DFT results

r²SCAN gives FeGe [C2/m] an energy above the ground-state hull of 79 meV/atom, an atomization energy per atom of 4.24 eV atom⁻¹, a DOS at the Fermi level of 0.45 per eV per atom, a γ_band of 2.12 mJ/(mol K²) and a D_calc of 7.52 g/cm³. Experimentally, FeGe (P213) has a Sommerfeld coefficient of 10.6 mJ/(mol K²) (at low temperatures, from the heat capacity, on single crystals).

r²SCAN predicts that Sr2Zn5Sn3 [Ibam, orthorhombic] has an energy above the ground-state hull of 20 meV/atom, an atomization energy per atom of 2.46 eV atom⁻¹, a DOS at the Fermi level of 0.27 per eV per atom, a γ_band of 6.5 mJ/(mol K²), a D_calc of 6.20 g/cm³ and a formation enthalpy with spin-orbit coupling of -0.389 eV atom⁻¹.

r²SCAN gives Fe14GaSi [P4/mmm, tetragonal] an energy above the ground-state hull of 64 meV/atom, an atomization energy per atom of 4.59 eV atom⁻¹, a DOS at the Fermi level of 0.49 per eV per atom, a γ_band of 18.4 mJ/(mol K²) and a D_calc of 7.63 g/cm³.

r²SCAN predicts that Mn2Au5 [C2/m, monoclinic] has an energy above the ground-state hull of 7 meV/atom, an atomization energy per atom of 3.62 eV atom⁻¹, a DOS at the Fermi level of 0.25 per eV per atom, a γ_band of 4.13 mJ/(mol K²), a D_calc of 15.42 g/cm³ and a formation enthalpy with spin-orbit coupling of -0.270 eV atom⁻¹.

r²SCAN predicts that Mn2FeRh9 [P4/mmm, tetragonal] has an energy above the ground-state hull of 20 meV/atom, an atomization energy per atom of 5.19 eV atom⁻¹, a DOS at the Fermi level of 0.91 per eV per atom, a γ_band of 25.8 mJ/(mol K²) and a D_calc of 11.08 g/cm³.

r²SCAN predicts that Ca3Rh2Si2 [Pbcm] has an energy above the ground-state hull of 0.0 meV/atom, an atomization energy per atom of 4.59 eV atom⁻¹, a DOS at the Fermi level of 0.35 per eV per atom, a γ_band of 5.81 mJ/(mol K²) and a D_calc of 4.33 g/cm³.

r²SCAN predicts that FeZnSb2 [P-3m1] has an energy above the ground-state hull of 150 meV/atom, an atomization energy per atom of 2.73 eV atom⁻¹, a DOS at the Fermi level of 0.56 per eV per atom, a γ_band of 5.24 mJ/(mol K²), a D_calc of 7.33 g/cm³ and a formation enthalpy with spin-orbit coupling of 0.079 eV atom⁻¹.

r²SCAN predicts that NdRuSn3 [Pm-3n, cubic] (remark: 4f levels left out) has an energy above the ground-state hull of 0.0 meV/atom, a DOS at the Fermi level of 0.51 per eV per atom, a γ_band of 6.05 mJ/(mol K²), a D_calc of 8.61 g/cm³ and a formation enthalpy with spin-orbit coupling of -0.512 eV atom⁻¹.

r²SCAN gives NiCr11S16 [C2/m] an energy above the ground-state hull of 14 meV/atom, an atomization energy per atom of 4.21 eV atom⁻¹, a DOS at the Fermi level of 0.22 per eV per atom, a γ_band of 14.3 mJ/(mol K²) and a D_calc of 4.08 g/cm³.

r²SCAN predicts that TiTaMoCo [P4mm, tetragonal] has an energy above the ground-state hull of 112 meV/atom, an atomization energy per atom of 5.94 eV atom⁻¹, a DOS at the Fermi level of 0.69 per eV per atom, a γ_band of 6.52 mJ/(mol K²), a D_calc of 10.54 g/cm³ and a formation enthalpy with spin-orbit coupling of -0.195 eV atom⁻¹.

r²SCAN predicts that Sr2Mg3Zn4Al [P-4m2, tetragonal] has an energy above the ground-state hull of 73 meV/atom, an atomization energy per atom of 1.96 eV atom⁻¹, a DOS at the Fermi level of 0.52 per eV per atom, a γ_band of 12.3 mJ/(mol K²) and a D_calc of 3.84 g/cm³.

r²SCAN gives CaMg3Au4 [P4/mmm, tetragonal] an energy above the ground-state hull of 38 meV/atom, an atomization energy per atom of 3.25 eV atom⁻¹, a DOS at the Fermi level of 0.31 per eV per atom, a γ_band of 5.76 mJ/(mol K²), a D_calc of 9.79 g/cm³ and a formation enthalpy with spin-orbit coupling of -0.637 eV atom⁻¹.

r²SCAN gives V5Ni4Pd [P4/mmm, tetragonal] an energy above the ground-state hull of 51 meV/atom, an atomization energy per atom of 4.77 eV atom⁻¹, a DOS at the Fermi level of 0.81 per eV per atom, a γ_band of 19.2 mJ/(mol K²) and a D_calc of 8.12 g/cm³.

r²SCAN predicts that Ir4PdB4 [P-1, triclinic] has an energy above the ground-state hull of 31 meV/atom, an atomization energy per atom of 6.62 eV atom⁻¹, a DOS at the Fermi level of 0.33 per eV per atom, a γ_band of 7.11 mJ/(mol K²), a D_calc of 13.3 g/cm³ and a formation enthalpy with spin-orbit coupling of -0.224 eV atom⁻¹.

r²SCAN predicts that Ca3LaZn8 [P3m1] has an energy above the ground-state hull of 37 meV/atom, an atomization energy per atom of 2.13 eV atom⁻¹, a DOS at the Fermi level of 0.42 per eV per atom, a γ_band of 11.9 mJ/(mol K²) and a D_calc of 5.44 g/cm³.

r²SCAN predicts that SrMnGa2Ge [P4/mmm, tetragonal] has an energy above the ground-state hull of 197 meV/atom, an atomization energy per atom of 3.22 eV atom⁻¹, a DOS at the Fermi level of 0.32 per eV per atom, a γ_band of 3.75 mJ/(mol K²) and a D_calc of 5.60 g/cm³.